NiCu3Ag (Cm) by r2SCAN meta-GGA → formation energy from the elements 0.13 eV atom⁻¹
Al2CuCo (#67) by MS-B86bl → density of states within about 0.4 eV of the Fermi energy 0.159 states/eV per atom
PtAgNaF6 (#163) by HSE06 hybrid DFT → computed E_gap 3.57 eV
Nb2Ni2Zn (P4/mbm) by r2SCAN meta-GGA → average interband contribution to Im(ε) in the 800–2500 nm range 40
MgCu2SiSe4 (#121), at 600 kelvin by r2SCAN meta-GGA → phonon thermal conductivity along the a axis 2.2 W/m-K, lattice thermal conductivity κl in the b direction 2.2 W/m-K, lattice thermal conductivity along [001] 1.8 W/m-K
Mg3CaFr4F12 (#166) by r2SCAN shifted to the HSE06 gap with spin–orbit coupling → static index of refraction (electronic only) 1.54, high-frequency dielectric constant ε∞ 2.38, 589 nm refractive index 1.55, long-wavelength birefringence 0.002, optical birefringence at 589 nm 0.002, constringence 84
Cu2BaSi2N (#139) by MACE-MPA-0 (machine-learned potential) → formation energy from the elements -0.53 eV atom⁻¹
Mo2Mn2NaO10H3 (#12) by HSE06 hybrid DFT → max abs(m) in Mn atomic spheres 4.25 Bohr magnetons
bixbyite In2O3 (Ia-3), C on O's site next to Sn on In's site by r2SCAN meta-GGA (remark: C_O–Sn_In(+7) has rearranged away from the named sites; C_O–Sn_In(+7) may not be converged) → metastable transition level ε(6+/7+) measured from the VBM -0.28 eV
Cu2Ni3Y (#191), under biaxial strain of +0.75% in the (0001) plane by r2SCAN meta-GGA → minimum optical phonon frequency ω_min at the Γ point (imaginary modes negative) 63.28 1/cm
AuPrSb2 (#129) by r2SCAN+rVV10 → average interband contribution to Im(ε) in the 800–2500 nm range 21
Ag4K2S3 (#12) by r2SCAN with spin–orbit coupling (remark: The undoped crystal's own electrons and holes change the coefficient by 10 μV/K or more up to 10¹⁹ per cm³ at 600 K and up to 10¹⁹ at 900 K, and the second set's often at heavier doping and lower temperature too. Those values hang on the gap, and on giving electrons and holes the same relaxation time. r2SCAN usually makes a gap too narrow. HSE06 gives these bands a gap of 0.88 eV) → Seebeck coefficient S of the undoped material in its most conductive direction at room temperature 187 uV/K, Seebeck coefficient S of the undoped material in its most conductive direction at 600 K 158 uV/K, Seebeck coefficient S of the undoped material in its most conductive direction at 900 K 155 uV/K, intrinsic thermopower along the second most conductive direction at room temperature -425 uV/K, intrinsic thermopower along the second most conductive direction at 600 K -258 uV/K, intrinsic thermopower along the second most conductive direction at 900 K -213 uV/K
Fe8GaGe2 (Immm) by r2SCAN meta-GGA → electric field gradient Vzz at Ga 0.36 ×10²¹ V/m², electric field gradient asymmetry η at the gallium nucleus 0.79, Ga quadrupolar coupling magnitude 1.49 MHz, maximum gallium nuclear quadrupole resonance (NQR) frequency 0.819 MHz, electric field gradient Vzz at Ge -0.73 ×10²¹ V/m², electric field gradient asymmetry η at the germanium nucleus 0.43
CrMnCoGe (F-43m) by r2SCAN meta-GGA → interband ε2 at 3 eV 14, interband ε2 at 5 eV 10
Sn3Ag4MgLa2 (#115) by r2SCAN meta-GGA → average interband contribution to Im(ε) in the 800–2500 nm range 30
AlGaP2 (#160), under biaxial strain of +0.75% in the (0001) plane by PBEsol on HSE06 bands with spin–orbit coupling → mean mobility of electrons over crystal directions at room temperature 299.9 cm²/(V s), average electron mobility in the strained plane at room temperature 304.2 cm²/(V s), mobility of electrons along the normal to the strained plane at room temperature 291.1 cm²/(V s), average hole drift mobility in the plane of strain at room temperature 90.70 cm²/(V s)
InAuMg2S4 (#121) by r2SCAN meta-GGA → distance to the convex hull 90 meV per atom, E_coh 3.65 eV atom⁻¹, density ρ 4.34 g/cm^3, DFT+SOC formation energy -1.012 eV atom⁻¹
Ag2BeGeS4 (I-4), Sr on Ag's site, site 2c at 0 0.5 0.25, in the growth that favours it most by r2SCAN with HSE06 band edges (remark: further charges may be stable) → formation energy at the VBM for charge state +1 0.11 eV, formation energy at the VBM for charge state -1 4.41 eV
cubic silicon(100)/tetragonal barium tungstate (001) interface by r2SCAN+rVV10 with HSE06 band edges → ΔEv (film relative to the substrate) 4.31 eV, ΔEc (film relative to the substrate) -0.79 eV
C12H12Br4CuN2 (P-1) by r2SCAN+rVV10 → cell volume per atom 12.0 A^3/atom [expt.: volume = 12.62 Å³/atom (120 K, diffraction)]
titanium aluminum carbide 312 MAX phase, [1-100], [0001] shear strain component = +1.5% by vdW-DF-cx → computed E_gap 0.00 eV [expt.: unstrained Ti3AlC2 (MAX phase, P63/mmc): band gap = 0 eV (a metal, no gap)]
PbMnSc (#62) by vdW-DF-cx → density of states within about 0.4 eV of the Fermi energy 0.943 states/eV per atom, maximum atom-resolved spin moment 3.157 Bohr magnetons
BaNa4Sb2 (#166) by r2SCAN with spin–orbit coupling → spin-orbit-induced spin splitting in the valence band 0.00 meV, VB spin-splitting coefficient α 0.00 eV Å, spin splitting ΔCB 0.00 meV, spin-splitting coefficient αCB 0.00 eV Å
Au4HgP10 (R3m) by r2SCAN meta-GGA → distance between nearest phosphorus atoms 2.18 Å, shortest Au–P bond length 2.39 Å, shortest Hg–P bond length 2.63 Å